Simulation summary

Calculations on NbCo4Au in F-43m with r2SCAN yield a Nb 4d projected DOS at the Fermi level (states/eV per Nb atom) of 0.42, a Co 3d projected DOS at the Fermi level (states/eV per Co atom) of 1.23 and an Au 5d projected DOS at the Fermi level (states/eV per Au atom) of 0.12.

Calculations on BiSbOS2 in P4/nmm with HSE06 yield a calculated energy gap of 0.5 eV.

Calculations on CaIn2I2Br2 in C2/m with r2SCAN+rVV10 yield a m* of holes at 3° from the a-axis of 0.77 m_e, a hole effective mass along b of 1.3 m_e and a valence-band hole effective mass at an angle of 3° to the reciprocal axis c* of 2.3 m_e.

With r2SCAN, we obtain for HgHfF6 in R-3 an E_hull of 44 meV atom⁻¹, a cohesive energy of 4.62 eV atom⁻¹, a ρ_calc of 6.29 g cm⁻³ and an E_form (SOC) of -3.097 eV atom⁻¹.

Calculations on Cr(110) on top of Si3N4(10−10) (β-silicon nitride structure) with r2SCAN+rVV10 (remark: this method failed its lab check) yield a work of separation (WoS) of 3.32 J/m^2, an adhesion work (no more than twice the surface energy of the metal) of 3.32 J/m^2 and a contact angle θ of 87 °.

Calculations on Ba2GdInSe5 in Cmc21 (T/K = 600) with r2SCAN+rVV10 yield a median group velocity of heat-carrying phonons along the direction of highest thermal conductivity of 1.3 km/s and a median relaxation time of heat-carrying phonons along the highest-κ direction of 5.0 ps.

With r2SCAN+rVV10, we obtain for Tl2Np2TiS6 in C2/m a calculated energy gap of 0.0 eV.

Calculations on BaSrCdSbP in Cmc21 with r2SCAN+rVV10 yield an E_hull of 6 meV atom⁻¹, a cohesive energy of 3.46 eV atom⁻¹, a ρ_calc of 5.14 g cm⁻³ and an E_form (SOC) of -1.094 eV atom⁻¹.

With r2SCAN+rVV10, we obtain for monoclinic LaTaO4(001) on top of tetragonal MgF2(100) a work of interfacial separation of 1.30 J/m^2, a minimum interfacial distance of 2.01 angstrom and an interface dipole of -2.58 eV.

Calculations on C10H2F4O2S in P-1 (pressurized to 1 GPa) with r2SCAN+D4 yield a calculated direct band gap of 3.415 eV.

Calculations on Fe2Co in Cmcm with r2SCAN yield a Fe 3d projected DOS at the Fermi level (states/eV per Fe atom) of 0.32 and a Co 3d projected DOS at the Fermi level (states/eV per Co atom) of 0.14.

With r2SCAN+rVV10, we obtain for hexagonal Pt2B(0001) on top of cubic TaRuSb(110) a minimum interfacial distance of 2.65 angstrom and an interface dipole of 1.32 eV.

Calculations on the (110) surface plane of In2GeTe in I-42d with r2SCAN yield a γ_surf of 0.5 J/m^2.

Calculations on substitutional O on the P site neighboring substitutional Si on the Ga site in cubic GaP with r2SCAN yield a metastable (+2/+1) thermodynamic transition level above the valence band edge of 0.78 eV and a metastable (+1/0) thermodynamic transition level above the valence band edge of 0.46 eV.

Calculations on AgTeSe3 in C2/m with r2SCAN+rVV10 yield a ratio of bulk modulus to shear modulus of 2.73, a v_l of 2.63 km/s, a transverse sound velocity of 1.31 km/s, a mean sound speed of 1.47 km/s, a Debye temperature of 143 K and a κ_min of 0.31 W m⁻¹ K⁻¹.

With HSE06 + SOC, we obtain for CaRh2Si2 in I4/mmm a 300 K intrinsic carrier concentration of 5.8e+21 cm^-3, a 600 K intrinsic carrier concentration of 5.8e+21 cm^-3 and a 900 K intrinsic carrier concentration of 5.8e+21 cm^-3.

With PBEsol-1/2, we obtain for NaB15 in Imma (on the r2SCAN structure) a calculated direct band gap of 0.27 eV.

Calculations on PbF4 in I4/mmm (ε_biax = +1% in the (001) plane) with PET-OMat-S+D3(BJ) (machine-learned potential) yield an atomic volume of 16 Å³ per atom. In the lab, unstrained PbF4 (I4/mmm) shows a volume of 14.48 Å³/atom (diffraction).

Calculations on trigonal Ta2C(01-11) on top of cubic La2O3(110) with r2SCAN+rVV10 yield a minimum interfacial distance of 1.95 angstrom and an interface dipole of 3.37 eV.

Calculations on TlRhTe2 in R-3m with r2SCAN+rVV10 yield a G-modulus of 23 GPa and a modulus of elasticity of 59 GPa.

Calculations on InGaAsP in R3m with AMSET without the carriers' screening of phonons (r2SCAN's bands fitted to HSE06's, with spin-orbit coupling) yield a μ_p at 600 K from AMSET of 124 cm²/(V s), a peak thermoelectric power factor (PF) for holes calculated with AMSET at 600 K of 19.7 μW/(cm K²), a Seebeck coefficient calculated with AMSET at 600 K and a hole concentration of 10¹⁹ cm⁻³ of 298 μV/K, a ZT_max (p-type, T = 600 K, κ_ph assumed) of 0.64, an AMSET hole mobility along the second-best axis at 600 K of 172 cm²/(V s) and an intrinsic hole–polar-phonon scattering rate at 600 K of 32.4 per ps.

With r2SCAN+rVV10, we obtain for LaSnTe in P4/nmm a magnetization M of 0.0 μ_B/atom.

With PBEsol, we obtain for CaAgGa3 in I4mm an atomic volume of 20 Å³ per atom.

With r2SCAN, we obtain for Ba3Sc2O5Se in P4/mmm an average Bader volume of Ba of 23.8 Å³, an average Bader volume of Sc of 9.1 Å³, an average Bader volume of O of 14.6 Å³ and an average Bader volume of Se of 37.9 Å³.